Computed values

At the HSE level, Sr2LaAlO5 [Ima2] shows a theoretical energy band gap of 5.51 eV. At the HSE level, Ba7 Bi4 O1 [C2/m] shows a theoretical energy band gap of 1.33 eV. At the r²SCAN level, zincblende magnesium selenide (-0.8% biaxial strain in the (001) plane) shows a theoretical energy band gap of 3.34 eV. When unstrained MgSe (zincblende, F-43m) is measured, the band gap is 4.0 eV. At the LDA+SOC level, Hf1 Mo1 Pd1 Ti1 [P4mm] (+2.4% biaxial strain in the (001) plane) shows a theoretical energy band gap of 0.00 eV. According to BEEF-vdW, Ru1 Ta2 [P4/mmm] has a theoretical energy band gap of 0.00 eV. According to HSE, C11H13NO3 [P-1] has a theoretical energy band gap of 3.97 eV. At the GW (G₀W₀@r²SCAN) level, ordered Ga0.25Al0.75N [P-4m2] (+2% biaxial strain in the (100) plane) shows a theoretical energy band gap of 4.50 eV. Experimentally, Ga0.25Al0.75N (alloy, P63mc) has a band gap of 5.2 eV (film, doped, 295 K, photoluminescence). According to r²SCAN+rVV10, SnSe (tin selenide) [P6_3/mmc] has a theoretical energy band gap of 0.00 eV. Experimentally, SnSe (Pnma) has a band gap of 0.9 eV (approximate). At the MS-B86bl level, Au1 C2 Hg1 Sc4 [P-6m2] shows a theoretical energy band gap of 0.00 eV. According to mBJ, Ba4 O8 Sb1 Y1 [Cmmm] has a theoretical energy band gap of 4.82 eV. According to HSE, Ac2 O6 Pb1 Sr1 [R3] has a theoretical energy band gap of 3.45 eV. According to WC, Mn12 Si5 [R32] has a theoretical energy band gap of 0.00 eV. According to HSE, Bi3 Mo2 O12 Sc1 [C2/c] has a theoretical energy band gap of 3.87 eV. At the evGW0@PBEsol level, Al4CO4 (aluminum tetraoxycarbide) [Cmc2_1] (-1% biaxial strain in the (001) plane) shows a theoretical energy band gap of 6.01 eV. At the MVS level, Al3 Ni3 Ru2 Si2 [Amm2] shows a theoretical energy band gap of 0.00 eV. According to HSE, Na2 Pb2 S3 [C2/m] (+0.75% uniaxial strain along [001]) has a theoretical energy band gap of 1.91 eV. At the HSE level, Cd2 Hf1 Na3 O6 [C2/m] shows a theoretical energy band gap of 0.22 eV. At the HSE level, hexagonal lanthanum oxysulfide shows a theoretical energy band gap of 4.13 eV. According to GLLB-SC, rock-salt CaTe [Fm-3m] (-1.2% biaxial strain in the (001) plane) has a theoretical energy band gap of 2.84 eV. In experiments on unstrained CaTe (Fm-3m), the optical gap is 4.1 eV. According to HSE, GeSe2 (germanium diselenide) [I-42d] has a theoretical energy band gap of 2.65 eV. Measurements on GeSe2 (amorphous) find an optical gap of 2.18 eV (298 K, Tauc gap). At the HSE12 level, Mg2 Se4 Ti1 [Fd-3m] (at 1.5 GPa) shows a theoretical energy band gap of 2.52 eV. According to v2-sregTM, Co1 S1 Se1 [P2_13] has a theoretical energy band gap of 0.00 eV. According to HSE, the (11-20) Al1 C1 Nb1 Zr1 surface [P-6m2] (4.8 Å film) has a theoretical energy band gap of 0.00 eV. At the r²SCAN level, Li1 Mn1 Np1 O6 [P4_2nm] shows a theoretical energy band gap of 1.05 eV.